When FeNi3 (ordered Cu3Au type, Pm-3m, 4 atoms per cell) is measured, the cell volume is 45 Å³.

Researchers measured C11H8BrNO3 (P-1, Z = 2, 93 K, diffraction) and found that its cell volume is 535 Å³.

Researchers measured Ni8Bi8SI (P4, 18 atoms per cell, 293 K, diffraction) and found that its cell volume is 401 Å³.

When Th (β, bcc, Im-3m, 2 atoms per cell, high-temperature phase, stable above 1380 C) is measured, the cell volume is 70 Å³.

When La3CuSiS7 (P63, 24 atoms per cell, single crystal, 100 K, single-crystal X-ray diffraction) is measured, the cell volume is 535 Å³.

When K2WO4 (C2/m, Z = 4, diffraction) is measured, the cell volume is 514 Å³.

Researchers measured Gd3Ni2 (C2/m, Z = 4, 293 K, diffraction) and found that its cell volume is 464 Å³.

When C16H14ClNO3S (P1, 36 atoms per cell, 273 K, diffraction) is measured, the cell volume is 382 Å³.

When Ti5Re24 (χ, αMn type, I-43m, 58 atoms per cell) is measured, the cell volume is 887 Å³.

When TePb (Fm-3m, Z = 4, diffraction) is measured, the cell volume is 233 Å³.

Researchers measured ScI3 (BiI3 type, R-3, hexagonal axes, Z = 6) and found that its cell volume is 903 Å³.

When Ba2CaP4H6O16 (P21/c, 58 atoms per cell, 293 K, diffraction) is measured, the cell volume is 681 Å³.